Calculated properties

TaCrMg2N4 [P2/m] | HSE06 | computed energy gap 1.64 eV
rhombohedral ZnIn2S4 [R3m], +1% biaxial strain in the (0001) plane | DD-RSH-CAM | computed energy gap 1.51 eV [lab value: unstrained ZnIn2S4 (R3m): band gap = 2.86 eV (single crystal, optical absorption at room temperature)]
Cu3Bi6S10I [Pnma] | r²SCANh | computed energy gap 1.34 eV
ZnTi2Ge3 [Amm2], +1% (100) biaxial strain | HSE12s | computed energy gap 0.00 eV
GaCuMg2Se4 [I-42m] | evGW@r²SCAN | computed energy gap 2.30 eV
Cd2HgCs2Te3S [C2] | HSE06 | computed energy gap 2.22 eV
IrAg7F12 [P-1] | HSE06 | computed energy gap 0.00 eV
Nb6ErCsBr18 [P-31c] | HSE06 (remark: 4f levels left out) | computed energy gap 1.37 eV
HfK2O3 [Cmcm] | r²SCAN0 | computed energy gap 6.15 eV
In3Sb2As [I4/mmm] | HSE06 | computed energy gap 0.00 eV
L10 PtFe [P4/mmm], +3% shear deformation between [110] and [001] | LDA | computed energy gap 0.00 eV
In4Ag4Se5S3 [P1], -1% (001) biaxial strain | HSE06 | computed energy gap 1.35 eV
CrCaP2O7 [P-1] | HSE06 | computed energy gap 4.12 eV
Cu3GeO4, (010) slab, thickness: approx. 11 Å, indexing: ordered cell, substitution: Se for outermost O | r2SCAN | computed energy gap 0.00 eV
PaMnCsSe3 [Cmcm] | HSE06 | computed energy gap 0.00 eV
AcLaK2Te4 [P2/m] | HSE06 | computed energy gap 2.33 eV